According to r2SCAN, hexagonal Co3 Mn1 in P-6m2 has a density of states within about 0.4 eV of the Fermi energy of 0.879 states/eV per atom, a spin polarization around the Fermi energy of -65.92 % and a highest spin magnetic moment among all atomic sites of 3.500 μB. When Co0.75Mn0.25 (alloy, Fm-3m) is measured, the ordered moment is 0.6 μB (for Co, average moment).
At the MS0 level, a neutral missing calcium atom (VCa) (next to 4 Ca and 12 Pd) in triclinic Ca3 Mg1 Pd8 in P1 (calculated in a cell of 36 atoms) shows a density of states within about 0.4 eV of the Fermi energy of 0.532 states/eV per atom.
At the r²SCAN-L level, a neutral Se vacancy (site 1 of 5) in NbW3Se5Te3 in Cm (24-atom cell) shows a density of states within about 0.4 eV of the Fermi energy of 0.300 states/eV per atom.
At the revTPSS level, 4Hb-TaS2 in P63/mmc shows a density of states within about 0.4 eV of the Fermi energy of 0.514 states/eV per atom.
At the r²SCAN+rVV10 level, substitutional scandium on the molybdenum site (ScMo) (site 1 of 3) in trigonal Mo3 S7 Sn1 Te1 in P3m1 (1/9 substitution) shows a density of states within about 0.4 eV of the Fermi energy of 0.158 states/eV per atom.
At the PBEsol level, monoclinic Hf1 Se2 Ta1 Te2 in P2/m shows a density of states within about 0.4 eV of the Fermi energy of 0.431 states/eV per atom.
According to r²SCAN+D3(BJ)-ATM, orthorhombic C1 Ge3 Si2 in Imm2 has a density of states within about 0.4 eV of the Fermi energy of 0.043 states/eV per atom.
At the PBEsol level, tetragonal Ga1 Hg1 Rh2 in P4_2/mmc (remark: doubtful) shows a density of states within about 0.4 eV of the Fermi energy of 0.482 states/eV per atom.
At the optB88-vdW level, rhombohedral Au5 Sn1 in R32 shows a density of states within about 0.4 eV of the Fermi energy of 0.280 states/eV per atom.
According to HISS, neutral interstitial vanadium in rhombohedral Ga3 V1 Zn3 in R-3m (calculated in a cell of 28 atoms) has a density of states within about 0.4 eV of the Fermi energy of 0.240 states/eV per atom.
At the BEEF-vdW level, monoclinic Nb1 Se4 Ti1 in C2/m (remark: doubtful: the average over energy may be far from the value at the Fermi level itself, and can even change the other way) shows a density of states within about 0.4 eV of the Fermi energy of 0.482 states/eV per atom.
At the PBEsol+SOC level, WCr2PtC in P4/mmm shows a density of states within about 0.4 eV of the Fermi energy of 0.920 states/eV per atom, a highest spin magnetic moment among all atomic sites of 1.235 μB and a maximum on-site orbital magnetic moment (absolute value) of 0.007 μB.
According to PBEsol, neutral gold on the platinum site (AuPt) (site 2 of 3) in orthorhombic Au1 Mg2 Pt5 in Pbam (calculated in a cell of 32 atoms) has a density of states within about 0.4 eV of the Fermi energy of 0.707 states/eV per atom.
According to HISS, substitutional barium on the strontium site (BaSr) (site 1 of 2) in orthorhombic Cu1 Sr2 in Pnma (1/16 substitution) has a density of states within about 0.4 eV of the Fermi energy of 0.706 states/eV per atom.
At the v2-sregTM level, monoclinic Au2 Ca5 in C2/c (-3.6% strain applied along the [010] axis) shows a density of states within about 0.4 eV of the Fermi energy of 0.834 states/eV per atom.
At the MS-PBEl level, monoclinic Al1 C3 Ga2 Mn3 Sc6 in C2/m shows a density of states within about 0.4 eV of the Fermi energy of 0.366 states/eV per atom.
At the HSEsol level, substitutional chlorine on the selenium site (ClSe) (site 3 of 4) in orthorhombic Mo3 Se8 Ta1 in Pmm2 (1/16 substitution) shows a density of states within about 0.4 eV of the Fermi energy of 0.259 states/eV per atom.
At the HSE06 level, monoclinic Ba3 Cu6 Ge2 Si1 in C2/m (under biaxial strain of +2.25% in the (001) plane) shows a density of states within about 0.4 eV of the Fermi energy of 0.282 states/eV per atom and an average in-plane stress (tensile positive) of 3.042 GPa.
At the PBEsol level, Hf2ZrNi4Ge2Si2 in Immm shows a density of states within about 0.4 eV of the Fermi energy of 0.375 states/eV per atom, a G_Hill of 112.3 GPa, a Young's modulus E in the Hill approximation of 279.3 GPa, a Poisson's ratio ν_H in the Hill approximation of 0.243, an aggregate compressional wave velocity V_P of 5.916 km/s and a transverse elastic wave velocity in the polycrystal of 3.447 km/s.
At the r²SCAN+rVV10 level, monoclinic Ge1 Sc6 Sn1 Te4 in C2/m shows a density of states within about 0.4 eV of the Fermi energy of 0.459 states/eV per atom.
According to r2SCAN, triclinic As3 P1 Ta2 in P1 has a density of states within about 0.4 eV of the Fermi energy of 0.105 states/eV per atom, a Γ-point frequency of the computational cell's topmost phonon branch of 365.9 cm^-1 and a formation energy referenced to the C2/m phases of TaP2 and TaAs2 of 9.238 meV/atom.
At the PBEsol level, substitutional iridium on the ruthenium site (IrRu) in B2 RuSi (1/16 substitution) shows a density of states within about 0.4 eV of the Fermi energy of 0.226 states/eV per atom.
At the r2SCAN level, tetragonal Co1 Cu1 Ru2 in P4/mmm shows a density of states within about 0.4 eV of the Fermi energy of 1.163 states/eV per atom, a spin polarization around the Fermi energy of 5.91 % and a highest spin magnetic moment among all atomic sites of 1.448 μB.
At the rMS-RPBEl level, neutral interstitial titanium (Ti_{i}) in cubic Cs2 F6 Na1 Ti1 in Fm-3m (calculated in a cell of 30 atoms) shows a density of states within about 0.4 eV of the Fermi energy of 0.216 states/eV per atom, a spin polarization around the Fermi energy of 59.68 %, a net magnetic moment of the simulation cell (spin only) of 3.233 μB and a highest spin magnetic moment among all atomic sites of 0.960 μB.